Simulation summary

r²SCAN run on La3Co2Zn4 intermetallic in C2/m finished: average Bader charge of La = 1.35 e, average Bader charge of Co = -0.77 e, average Bader charge of Zn = -0.62 e
r²SCAN run on tungsten cobalt boride (WCo2B) in Cmcm finished: theoretical density = 12.90 g/cm³, ΔE vs. competing phases = 95 meV per atom, cohesion energy = 6.09 eV/atom, density of states at the Fermi level = 0.44 per eV per atom
HSE06 run on barium zirconium zinc arsenide (BaZrZnAs3) in P21/m finished: calculated Eg = 0.0 eV
HSE06 run on SiTeS in P21/c finished: calculated Eg = 2.7 eV
r²SCAN run on GdNb0.5Ta0.5O4 in C2/c, random alloy finished: mean nearest-neighbour Ta–O distance = 1.90 Å, mean nearest-neighbour Nb–O distance = 1.89 Å
r²SCAN run on Cu8ZnIn3 intermetallic in R3m finished: density of states at the Fermi level = 0.31 per eV per atom
r²SCAN run on cesium ruthenium fluoride (Cs3RuF6) in C2/m finished: V/N = 22 Å^3/atom
HSE06 run on strontium calcium molybdenum oxide (Sr2CaMoO6) in C2/m finished: calculated Eg^dir = 3.71 eV, calculated band gap including spin-orbit coupling = 3.68 eV; vs experiment: Sr2CaMoO6 (P21/c): band gap 2.7 eV (powder, diffuse reflectance), optical gap 2.7 eV (at room temperature, from the onset of optical absorption)
r2SCAN+U run on calcium vanadium oxide (CaV2O4) in Fddd, (001) facet, terminated by half a layer of Ca over 2 O finished: surface energy σ = 1.0 J m⁻²
r2SCAN+rVV10 with HSE06 band edges run on ordered Mg0.2Cd0.8S in I-4, nickel atom occupying a magnesium lattice site finished: free-to-bound emission linewidth at 300 K (electron capture in charge state +1) = 0.33 eV
r²SCAN run on cerium chromium sulfide (CeCrS3) in Pnma finished: convex hull distance ΔE_hull = 0.0 meV per atom, cohesion energy = 5.01 eV/atom, theoretical density = 4.92 g/cm³
r2SCAN+rVV10 run on Fddd BaAu2P4(001) on C2/c LaNbO4(010) finished: minimum distance across the interface d_min = 1.72 Å
r²SCAN run on potassium chromium sulfide (KCr3S5) in C2/m finished: square root of the per-axis mean-square displacement (MSD) of K at 298 K = 0.137 Å, square root of the per-axis mean-square displacement (MSD) of Cr at 298 K = 0.075 Å, square root of the per-axis mean-square displacement (MSD) of S at 298 K = 0.081 Å
r²SCAN run on calcium yttrium scandium sulfide (CaY2ScS4) in P2/m finished: interband ε2 at 0.5 eV = 43, interband ε2 at 0.75 eV = 12, interband ε2 at 1 eV = 4.2, interband ε2 at 1.25 eV = 2.5, interband ε2 at 1.5 eV = 2.0, interband ε2 at 2 eV = 1.3
r2SCAN+rVV10 with HSE06 band edges run on CuAu-ordered InAlAs2 in P-4m2, As vacancy (remark: further charges may be stable) finished: ε(+1/−1) − Ev = 1.07 eV, Ec − ε(+1/−1) = 0.46 eV
vdW-DF-cx run on CdZnSe2 in R3m, neutral Cd-on-Zn antisite (site 1 of 2), 32-atom cell finished: calculated largest gap near EF = 0.786 eV, calculated gap between the highest occupied and lowest unoccupied levels = 0.786 eV; vs experiment: undoped CdZnSe2 (alloy, F-43m): band gap 2.1 eV (experimental value quoted from Adachi's 2009 compilation)
r2SCAN shifted to the HSE06 gap run on dysprosium thulium nitride (DyTm5N6) in C2/m (remark: 4f levels left out) finished: calculated absorption edge offset above Eg = 0.53 eV, direct absorption onset at α = 10 μm⁻¹ = 1.59 eV, α_direct at λ = 589 nm = 19 per μm, ideal solar cell efficiency for a 0.5 μm thick absorber with direct absorption only = 17.8 %
r²SCAN run on CdZnO2 in Pmn21 finished: Fröhlich α (electrons) = 0.341, electron polaron stabilization energy = 20 meV, Fröhlich polaron coupling constant for holes = 1.42, hole polaron stabilization energy = 86 meV, polaron mass for holes = 2.1 m0
r²SCAN run on EuPb intermetallic in P4/mmm finished: bulk modulus B = 39 GPa
r²SCAN run on platinum aluminum iridium oxide (PtAlIrO6) in P-31c finished: magnitude of the O quadrupole coupling constant = 7.03 MHz, highest nuclear quadrupole resonance frequency of oxygen = 1.93 MHz
r²SCAN run on Ce2Rh3Ge5 in Ibam finished: first-neighbor distance r(Rh–Ge) = 2.42 Å, first-neighbor distance r(Ce–Ge) = 3.02 Å
r2SCAN+rVV10 run on Mo2C(111)/Ag(111) interface finished: work of separation (WoS) = 2.37 J m⁻², work of adhesion (capped at twice the metal surface energy) = 2.37 J m⁻², Young's contact angle = 23.7 °, metal–substrate distance = 1.68 Å
HSE06 run on Si2Te3 in C2/m, element: Li finished: average binding energy per Li atom in the voids = 0.97 eV, average Li intercalation voltage = 0.97 V, volume increase of the Li-filled structure relative to the unfilled host = 7.2 %, E_hull of the Li-filled phase (that phase excluded from the hull) = 209 meV per atom, calculated electronic band gap with the voids filled by Li atoms = 1.91 eV
r2SCAN+rVV10 run on C14H14CoN2O8 in P-1 finished: net spin moment = 0.0 μB/atom